{"formula": "BiAlSe", "sg": "P21/m", "case": "at 300 K", "xc": "r2SCAN+rVV10", "median phonon mean free path for heat conduction [nm]": 25, "median velocity of the phonons responsible for heat conduction [km/s]": 1.5, "median heat-carrier lifetime [ps]": 22}
{"formula": "HgTiO3", "sg": "R-3", "xc": "r2SCAN+U", "density [g/cc]": 7.94, "energy relative to competing phases [meV atom⁻¹]": 58}
{"formula": "CaNi2(AsO4)2", "sg": "R-3", "xc": "r2SCAN+U", "shear modulus [GPa]": 42.3, "Young's modulus of elasticity [GPa]": 109, "Poisson's ratio σ": 0.29, "density [g/cc]": 4.83, "modulus of hydrostatic compression [GPa]": 75.3, "universal anisotropy index A^U": 0.70}
{"formula": "SnSe5", "sg": "C2/m", "case": "(100) surface", "xc": "r2SCAN meta-GGA", "E_surf [J/m2]": 0.0}
{"formula": "Ni4Pt3", "sg": "I4/mmm", "xc": "r2SCAN meta-GGA", "remark": "metallic, and in good metals electrons carry most of the heat", "K/G": 2.47, "compressional wave velocity [km/s]": 4.86, "transverse speed of sound [km/s]": 2.49, "Debye velocity [km/s]": 2.79, "Debye temperature [K]": 356, "minimal lattice thermal conductivity (k_min) [W/m·K]": 1.0}
{"formula": "Na2Li3FeO4", "sg": "Pnnm", "xc": "r2SCAN+U", "bulk modulus K [GPa]": 75}
{"formula": "C7H5ClN2O2", "sg": "P-1", "xc": "r2SCAN+rVV10", "average volume per atom [Å3/atom]": 11, "lab value": "volume 12.06 Å³/atom (298 K, diffraction)"}
{"formula": "TaMo7", "sg": "P4/mmm", "xc": "r2SCAN+D3(BJ)+SOC", "remark": "doubtful", "electronic DOS in a window of about ±0.2 eV centered on the Fermi energy [states/eV per atom]": 0.464}
{"formula": "tetragonal Zn3P2(100)/half-Heusler TmNiSb(110) interface", "xc": "r2SCAN+rVV10", "work per unit area to separate the interface into two free surfaces [J/m2]": 1.79, "closest atomic contact across the interface [angstrom]": 2.29, "interface dipole [eV]": 1.06}
{"formula": "ordered CdSe0.5Te0.5", "sg": "P-4m2", "case": "ε_[001] = -0.75%, uniaxial", "xc": "HSE06 hybrid DFT", "calculated band gap [eV]": 1.3}
{"formula": "L12 TiZn3", "sg": "Pm-3m", "xc": "r2SCAN meta-GGA", "remark": "metallic, and in good metals electrons carry most of the heat", "K/G": 2.50, "compressional wave velocity [km/s]": 4.97, "transverse speed of sound [km/s]": 2.54, "Debye velocity [km/s]": 2.85, "Debye temperature [K]": 347, "minimal lattice thermal conductivity (k_min) [W/m·K]": 0.94}
{"formula": "Ba2SmUO6", "sg": "I4/m", "xc": "r2SCAN+U", "m_e* in the ab plane [m_0]": 2.9, "m_e* along c [m_0]": 2.2}
{"formula": "wurtzite CdS", "sg": "P63mc", "case": "(10-10) surface, CdS termination above CdS, from the bulk band edges", "xc": "HSE06 hybrid DFT", "conduction band minimum below the vacuum level [eV]": 4.5, "lab value": "CdS (P63mc): surface electron affinity 4.5 eV"}
{"formula": "ZrNiGa2", "sg": "Cmcm", "xc": "r2SCAN meta-GGA", "imaginary part of the interband dielectric function at 3 eV": 17, "imaginary part of the interband dielectric function at 5 eV": 13}
{"formula": "2-MnP4", "case": "+2% equibiaxial strain in (010)", "xc": "DFT-LDA", "average volume per atom [Å3/atom]": 14, "lab value": "unstrained MnP4 (P-1): volume 14.61 Å³/atom (diffraction)"}
{"formula": "Ba2V3O9", "sg": "Cc", "xc": "r2SCAN+U", "shear modulus [GPa]": 39, "Young's modulus of elasticity [GPa]": 102}